DFT results

When Ca2Sb2O7 in Imma is calculated with r²SCAN, the bulk modulus K is 156 GPa. In experiments on it, the bulk modulus is 154.6 GPa (295 K, high-pressure X-ray diffraction to 9.23 GPa).